First-principles data

Q: What does r2SCAN+rVV10 give for a hole trapped by its own lattice distortion in AgIn$_3$P$_2$Te$_2$ (P$\bar{4}$m2, tetragonal) (remark: no self-trapped carrier was found)?
A: The energy gain upon self-trapping is 0.00 eV.

Q: What does r2SCAN meta-GGA give for Ta$_2$Nb$_9$ (C2/m, monoclinic)?
A: The elastic constant C$_{46}$ is -16.5 GPa.

Q: What does r2SCAN meta-GGA give for CeIrGeH (P$\bar{6}$m2, hexagonal)?
A: The mean Bader basin volume V$_{Bader}$ of Ce is 18.5 Å3, the mean Bader basin volume V$_{Bader}$ of Ir is 21.2 Å3, the mean Bader basin volume V$_{Bader}$ of Ge is 18.7 Å3 and the mean Bader basin volume V$_{Bader}$ of H is 4.1 Å3.

Q: What does r2SCAN and r2SCAN+rVV10 give for Al$_2$Si$_2$O$_5$(OH)$_4$ (P1, triclinic)?
A: The largest linear electro-optic coefficient is 3.01 pm/V, the max. electro-optic FOM (n³r) is 11.8 pm/V and the largest n³r divided by the dielectric constant along the field is 2.31 pm/V.

Task: estimate the r2SCAN meta-GGA result for MgMnCr$_4$Se$_8$ (F$\bar{4}$3m, cubic) (at a temperature of 300 K).
Answer: median MFP of heat-carrying phonons 110 nm, v$_{median}$ of heat-carrying phonons 2.4 km s⁻¹ and κ-weighted median phonon relaxation time 45 ps

Task: estimate the r2SCAN meta-GGA result for NaBi$_5$Nb$_4$O$_{18}$ (Cm, monoclinic).
Answer: oxygen 2p occupation number per atom 4.9 and oxygen 2p band centre (filled states only, valence band top at zero) -2.34 eV

Task: estimate the r2SCAN meta-GGA result for CuNbO3F (P-1) (at 600 K).
Answer: median v$_g$ of heat-carrying phonons along the direction of lowest κ 1.5 km s⁻¹ and median phonon lifetime (heat-carrying modes, minimum-κ direction) 3.0 ps

Task: estimate the r2SCAN + SOC result for holes in zinc-blende BeS (F-43m).
Answer: Seebeck coefficient at 900 K and a carrier concentration of 1e+18 cm⁻³ 737 μV/K, Seebeck coefficient at 900 K and a carrier concentration of 1e+19 cm⁻³ 539 μV/K, Seebeck coefficient at 900 K and a carrier concentration of 1e+20 cm⁻³ 343 μV/K and Seebeck coefficient at 900 K and a carrier concentration of 1e+21 cm⁻³ 161 μV/K

Q: What does GW (G0W0@r2SCAN) give for α-zinc metaphosphate (C2/c, monoclinic)?
A: The computed minimum direct band gap is 8.64 eV, the QP renormalization factor Z$_{CBM}$ is 0.86, the computed E$_g$ (with SOC) is 8.58 eV and the computed minimum direct band gap with spin-orbit coupling is 8.64 eV.

Task: estimate the r2SCAN meta-GGA result for ordered Na$_{0.5}$Li$_{0.5}$Cl (P3m1, trigonal).
Answer: shear modulus G 8 GPa and Young's modulus (Y) 21 GPa

Q: What does r2SCAN meta-GGA give for YScRuIn (P4mm, tetragonal)?
A: The unscreened Drude plasma energy is 4.22 eV, the smallest principal value of unscreened ħω_p is 3.88 eV, the energy of the lowest-lying plasmon is 12.41 eV, the plasmonic quality factor −ε$_1$/ε$_2$ at 633 nm is 0.02, the α$_s$ (opaque sample) is 46 % and the T$_{lum}$ (film thickness 10 nm) is 27 %.

Task: estimate the r2SCAN meta-GGA result for MgZr3Zn2 (P4/mmm).
Answer: elastic constant C$_{11}$ 130 GPa, elastic constant C$_{12}$ 81.1 GPa, elastic constant C$_{13}$ 82.0 GPa, elastic constant C$_{33}$ 112 GPa, elastic constant C$_{44}$ 71.2 GPa and elastic constant C$_{66}$ 67.5 GPa

Q: What does r2SCAN meta-GGA give for Pt6ZnIn (P4/mmm)?
A: The reflectivity at 450 nm is 60 %, the reflectivity at 550 nm is 70 %, the reflectivity at 633 nm is 61 % and the reflectivity at 650 nm is 60 %.

Task: estimate the r2SCAN+rVV10 result for TmAgSn (F$\bar{4}$3m, cubic) (remark: 4f levels left out).
Answer: computed E$_g$ 0.00 eV

Task: estimate the r2SCAN meta-GGA result for Mg2AsH (P21/m).
Answer: shortest Mg–H bond length 1.80 Å and shortest Mg–As bond length 2.63 Å

Task: estimate the r2SCAN meta-GGA result for Ca$_3$Al$_5$ (P6$_3$/mmc, hexagonal).
Answer: wavelength of the dip in reflectivity 660 nm and reflectance at the local minimum of the reflection spectrum 54 %

Q: What does r2SCAN meta-GGA give for IrZn$_4$Ga (C2/c, monoclinic)?
A: The gallium 4p occupation number per atom is 3.1 and the barycentre of the filled part of the Ga 4p band referenced to the Fermi energy is -4.49 eV.

Task: estimate the r2SCAN meta-GGA result for Ba2H3I (P-3m1).
Answer: maximum phonon frequency 949 cm-1, highest Γ-point LO phonon wavenumber 949 cm-1, average phonon frequency 398 cm-1, θ$_D$ (from mean phonon frequency) 764 K, width of the largest phonon bandgap 315 cm-1 and ZPVE 74.0 meV per atom

Q: What does r2SCAN+rVV10 give for RbGa$_3$Br$_8$ (C2/m, monoclinic)?
A: The bromine 4p band centre (filled states only, valence band top at zero) is -1.79 eV.

Task: estimate the MACE-MPA-0 (machine-learned potential) result for monoclinic barium bismuthate (C2/m, monoclinic) (+4.5% strain applied along the [001] axis).
Answer: volume 17.4 A^3/atom
Experiment gives unstrained BaBiO3 (C2/m) a volume of 16.42 Å³/atom (diffraction).

Task: estimate the r2SCAN meta-GGA result for Pd3Be (Cmcm).
Answer: unscreened Drude plasma energy 5.40 eV, smallest principal value of unscreened ħω_p 4.67 eV, energy of the lowest-lying plasmon 21.91 eV, plasmonic quality factor −ε$_1$/ε$_2$ at 633 nm 0.38, α$_s$ (opaque sample) 35 % and T$_{lum}$ (film thickness 10 nm) 23 %

Q: What does r2SCAN meta-GGA give for ScZr$_5$Rh$_6$ (Cmmm, orthorhombic)?
A: The volume is 17.5 A^3/atom.

Task: estimate the HSE06 hybrid DFT result for Rb2K2ZnCdPbSn (Cm) (2 + 2 superlattice).
Answer: E$_f$ -0.19 eV per atom

Task: estimate the r2SCAN meta-GGA result for BaSr$_2$Ge$_3$O$_9$ (P$\bar{1}$, triclinic).
Answer: volume 15.5 A^3/atom

Q: What does r2SCAN meta-GGA give for ZrTi$_5$Co$_6$ (Cmmm, orthorhombic)?
A: The Zr 4d PDOS at E$_F$ (states/eV/Zr atom) is 0.66, the Ti 3d PDOS at E$_F$ (states/eV/Ti atom) is 0.76 and the Co 3d PDOS at E$_F$ (states/eV/Co atom) is 0.20.

Q: What does HSE06 hybrid DFT give for CrMoN$_2$ (Pmn2$_1$, orthorhombic)?
A: The bulk modulus K at the HSE06 level is 307 GPa, the shear modulus calculated with the HSE06 hybrid functional is 227 GPa and the modulus of elasticity (HSE06) is 546 GPa.

Q: What does r2SCAN+U and HSE06 give for Ca2NbVO6 (P21/c)?
A: The static k value is 26.7.

Task: estimate the r2SCAN meta-GGA result for Mg2Cu2Ga3 (C2/m).
Answer: elastic constant C$_{44}$ 56.1 GPa, elastic constant C$_{55}$ 38.9 GPa, elastic constant C$_{66}$ 23.5 GPa, elastic constant C$_{15}$ 3.0 GPa, elastic constant C$_{25}$ 2.0 GPa and elastic constant C$_{35}$ 17.8 GPa

Q: What does HSE06 hybrid DFT give for the CdTe (110) [F$\bar{4}$3m]/HgCdTe$_2$ (100) [P$\bar{4}$m2] [zincblende (110)] interface, fit 4 (remark: this method missed its lab check)?
A: The valence band offset ΔE$_v$ (positive if lower in HgCdTe$_2$) is -0.25 eV and the conduction band offset ΔE$_c$ (positive if lower in HgCdTe$_2$) is 0.59 eV.

Q: What does r2SCAN meta-GGA give for V$_4$NiGeC$_2$ (P$\bar{6}$m2, hexagonal)?
A: The lightness in the CIE L*a*b* color space is 80, the a* (CIELAB colour) is -1, the CIELAB b* is 3 and the metric chroma C*$_{ab}$ is 3.

Task: estimate the r2SCAN+rVV10 result for MgHg2CdSe4 (I-42m).
Answer: splitting of the top two valence bands 0.00 eV

Task: estimate the r2SCAN meta-GGA result for delafossite NdCuO$_2$.
Answer: E$_f$ -2.44 eV per atom